When SrCaRh2Ge2 in P4mm is calculated with r2SCAN meta-GGA, the density of states within about 0.4 eV of the Fermi energy is 0.546 states/eV per atom. When a neutral indium vacancy in Sc6ZnIn in P4/mmm (32-atom cell) is calculated with DFT (PBEsol), the density of states within about 0.4 eV of the Fermi energy is 1.498 states/eV per atom. We ran HSE06 hybrid DFT on niobium-site zirconium in Mg4NbRh5 in P4/mmm (1 in 4) and found that its density of states within about 0.4 eV of the Fermi energy is 0.331 states/eV per atom. When a neutral Sb vacancy (site 2 of 5) in Sb10Se3 in R-3m (52-atom cell) is calculated with r²SCAN+D3(BJ), the density of states within about 0.4 eV of the Fermi energy is 0.217 states/eV per atom. Experiment gives Co (cubic close-packed (fcc), nanocrystalline, Fm-3m) an ordered moment of 1.8 μB (film, 21.6 nm, for Co, 300 K, SQUID magnetometry). When Co (cobalt) in Fm-3m (spins parallel) is calculated with DFT (PBEsol), the density of states within about 0.4 eV of the Fermi energy is 1.141 states/eV per atom, the spin polarization near the Fermi level is -61.21 % and the maximum atom-resolved spin moment is 1.604 Bohr magnetons. We ran r2SCAN meta-GGA on Pd7GeSi6 in P4/mmm (on the lattice of Co7GeSi6) and found that its density of states within about 0.4 eV of the Fermi energy is 0.213 states/eV per atom. When a neutral phosphorus-on-arsenic antisite in Ta5As2P3 in P-6m2 (30-atom cell) is calculated with BEEF-vdW, the density of states within about 0.4 eV of the Fermi energy is 0.187 states/eV per atom. When Hf2V2C3N in C2/m is calculated with DFT (PBEsol), the density of states within about 0.4 eV of the Fermi energy is 0.394 states/eV per atom.